First-principles data

| formula | symmetry | case | experiment | theory | remark | result |
|---|---|---|---|---|---|---|
| Ca10Si6F | I-42m | - | - | DFT (r2SCAN) | - | magnetization M 0.1 μB/atom |
| C2H3CuN4S | P21/c | holes | - | HSE06 + SOC | The holes are so heavy that they may hop rather than move in bands, which the calculation assumes | thermoelectric power (TEP) at 300 K with doping of 1e+18 per cubic centimetre 752 μV K⁻¹; thermoelectric power (TEP) at 300 K with doping of 1e+19 per cubic centimetre 554 μV K⁻¹; thermoelectric power (TEP) at 300 K with doping of 1e+20 per cubic centimetre 355 μV K⁻¹; thermoelectric power (TEP) at 300 K with doping of 1e+21 per cubic centimetre 157 μV K⁻¹ |
| Ca2 Cl5 Fr3 I2 | I4/mmm | - | - | r²SCAN+rVV10 shifted to the HSE06 gap | - | refractive index for 589 nm light polarised normal to the c axis 1.78; refractive index at 589 nm for light polarized along c 1.80 |
| La1 Sb1 Te1 Y1 | R3m | Mn replacing Sb (Mn<sub>Sb</sub>), 1/7 substitution | - | DFT-PBEsol | - | substitutional energy 4.2 eV |
| Sb2Se2S | R-3m | - | - | r²SCAN+D4 | - | exfoliation energy 16.3 meV/Å²; IP of the freestanding monolayer 5.566 eV; isolated-layer net areal moment density m/A 0 μB per nm²; calculated minimum vertical gap of the isolated monolayer minus its band gap 0.20 eV; calculated band gap increase from bulk to freestanding monolayer 0.60 eV |
| Ag3 O14 P2 Sb3 | P2<sub>1</sub>/c | - | - | DFT (r2SCAN) | - | conduction-band density-of-states effective mass 0.36 m₀; effective density of states in the conduction band at 300 K 5.4e+18 cm⁻³; energy offset of the second conduction band from the first 1.38 eV; valence-band hole effective mass 13 m₀; valence-band density-of-states effective mass 12 m₀; effective density of states in the valence band at 300 K 1.1e+21 cm⁻³ |
| Ca1 Ge2 O3 | Pnma | (010) surface plane | - | r²SCAN+rVV10 | - | VBM depth below vacuum 5.5 eV |
| Ag(100) (Fm-3m) grown on SrTiO<sub>3</sub>(100) (Pm-3m) | - | - | - | r²SCAN+rVV10 | - | closest atomic contact across the interface 2.43 Å; interfacial dipole energy 0.341 eV |
| C6 Hf1 Si5 | R3 | (0001) biaxial strain, ε = +3% | - | CHGNet 0.3.0 (machine-learned potential) | - | cell volume per atom 11 Å³/atom |
| P-4m2 Si3Ge(112) [diamond structure (110)] on Pnnm InS(100) | - | - | - | r²SCAN+rVV10 | - | W<sub>sep</sub> 1.13 J m-2; closest atomic contact across the interface 2.17 Å; interfacial dipole energy -0.43 eV |
| As1 Ca1 Cl1 Eu1 | R3m | - | - | r²SCAN+U | - | Curie temperature 2.6 K; molecular-field ordering temperature 4.9 K; θ<sub>CW</sub> 4.9 K; spin-wave bandwidth 0.57 meV; exchange stiffness constant 0.01 pJ/m |
| Ir1 O1 Y3 | R-3c | - | - | SevenNet-0 (machine-learned potential) | without LO-TO splitting | maximum zone-center phonon frequency (no LO-TO splitting) 283 cm-1 |
| F3 Mn1 Na1 | Pnma | - | refractive index 1.425 (powder, at 589 nm, grain immersion in white light) | hybrid DFT (HSE06) | - | clamped-ion dielectric permittivity ε(∞) 2.11; refr. index 1.45; birefringence magnitude 0.002; reflectivity below the band gap 0.034; optical polarizability 4.08 Å³ per formula unit |
| Nb5 P1 Si2 | I4/mcm | - | - | DFT (r2SCAN) | - | L* (CIELAB colour) 77; a* value 1; CIELAB yellow-blue coordinate b* 3; CIE 1976 a,b chroma 3 |
| Ga2 Ge1 N4 Zn1 | Pmn2<sub>1</sub> | - | - | DFT (r2SCAN) | - | ε<sub>∞</sub> (r2SCAN) 5.46 |
| monoclinic HfO2 | P21/c | Si on Hf's site next to Sr on Hf's site | - | hybrid DFT (HSE06) | the host may rearrange around Si_Hf–Sr_Hf(+1); a lower state of Si_Hf–Sr_Hf(+1) may be missing; the host may rearrange around Sr_Hf(+2) | association energy for Fermi level at the host's own trapped hole's level (positive means attraction) 0.87 eV |
| Y2CrMnO6 | P21/c | - | - | DFT-PBEsol | not the ground state | magnetization M 0.7 μB/atom |
| Ba3 Nb1 O9 Ti2 | P-3m1 | - | - | r²SCAN+U | - | worst-axis ρ<sub>0λ</sub> 262 ×10⁻¹⁶ Ω m² |
| Ag2 Ca2 S6 U1 | C2/m | - | - | r²SCAN+rVV10 | - | energy above hull (E<sub>hull</sub>) 63 meV per atom; crystal binding energy relative to isolated atoms 4.58 eV/atom; density ρ 4.63 g/cc; E<sub>form</sub> (SOC) -1.396 eV/atom |
| Heusler MnPd<sub>2</sub>Sn | - | - | saturation moment per atom 1.058 μB (saturation magnetisation) | DFT-PBEsol | - | magnetization M 1.0 μB/atom |
| Co1 Ga1 Ni1 Zn1 | F-43m | - | - | r²SCAN + SOC | - | orbital magnetic moment of cobalt with spins along c 0.046 μB; m<sub>L</sub>(Co) with spins along the a direction 0.050 μB |
| Co1 Mg1 Rh1 Ti1 | F-43m | - | - | DFT (r2SCAN) | - | Drude plasma energy ħΩ_p 3.21 eV; v<sub>F</sub>,rms 3.95 ×10⁵ m/s; resistivity–mean free path product (ρλ) 20.6 ×10⁻¹⁶ Ω m² |
| Pb8Zr5Ti3O24 | Pm | - | - | DFT (r2SCAN) | - | energy above hull (E<sub>hull</sub>) 35 meV per atom; crystal binding energy relative to isolated atoms 5.96 eV/atom; density ρ 7.85 g/cc; E<sub>form</sub> (SOC) -2.571 eV/atom |
| Ga1 La1 O1 S2 | Pbcm | S vacancy (V<sub>S</sub>), defect at 4d (0.34, 0.51, 0.25), synthesis conditions under which it forms most readily | - | r²SCAN with HSE06 band edges | further charges may be stable | E<sub>f</sub>(q = +2, E<sub>F</sub> = E<sub>VBM</sub>) -1.69 eV; E<sub>f</sub>(q = +1, E<sub>F</sub> = E<sub>VBM</sub>) 0.00 eV; E<sub>f</sub>(q = 0, E<sub>F</sub> = E<sub>VBM</sub>) 1.41 eV |
| Sr4IrPd | C2/c | - | - | DFT (r2SCAN) | - | closest Sr–Ir contact distance 3.00 Å; closest Sr–Pd contact distance 3.20 Å |
| Ru3Al2Si3 | P-1 | electrons | - | r²SCAN + SOC | The undoped crystal's own electrons and holes change the coefficient by 10 μV/K or more up to 10¹⁸ per cm³ at 300 K, up to 10²⁰ at 600 K and up to 10²⁰ at 900 K, and the second set's often at heavier doping and lower temperature too. Those values, of which some even have their sign reversed, hang on the gap, and on giving electrons and holes the same relaxation time. HSE06 gives these bands a gap of 0.60 eV | peak relaxation-time-normalized power factor at 300 K 11 ×10¹⁰ W/(m K² s); peak relaxation-time-normalized power factor at 600 K 21 ×10¹⁰ W/(m K² s); peak relaxation-time-normalized power factor at 900 K 25 ×10¹⁰ W/(m K² s) |
| Tl5ScSe4 | C2/m | - | - | r²SCAN+rVV10 | - | average Bader volume of Tl 31.2 Å3; average Bader volume of Sc 11.2 Å3; average Bader volume of Se 31.3 Å3 |
| Ca1 Mg1 Sn1 | Pnma | - | - | HSE06 + SOC | - | intrinsic S at T = 300 K (DOS scattering model) 51 μV K⁻¹; intrinsic S at T = 600 K (DOS scattering model) 40 μV K⁻¹; intrinsic S at T = 900 K (DOS scattering model) 32 μV K⁻¹ |
| Au1 H2 Li1 | R-3m | uniaxial strain ε = -1% along [11-20] | - | DFT (LDA) | - | cell volume per atom 10 Å³/atom |
| amorphous Ga26Ge25Se49 | - | - | - | r²SCAN+rVV10 | a learned potential made the glass | harmonic specific heat at 500 K 0.326 J g⁻¹ K⁻¹; harmonic specific heat at 600 K 0.328 J g⁻¹ K⁻¹ |
| Al3 Hf2 | Fdd2 | - | - | DFT (r2SCAN) | - | Im ε<sub>inter</sub> at ħω = 0.5 eV 46; Im ε<sub>inter</sub> at ħω = 0.75 eV 24; Im ε<sub>inter</sub> at ħω = 1 eV 28; Im ε<sub>inter</sub> at ħω = 1.25 eV 25; Im ε<sub>inter</sub> at ħω = 1.5 eV 26; Im ε<sub>inter</sub> at ħω = 2 eV 23 |
| Ge4 Hf2 Ti3 | Pnma | - | - | DFT (r2SCAN) | - | density ρ 8.71 g/cc; energy relative to the most stable decomposition products -62 meV per atom; crystal binding energy relative to isolated atoms 5.52 eV/atom; electronic DOS g(E<sub>F</sub>) 0.51 per eV per atom |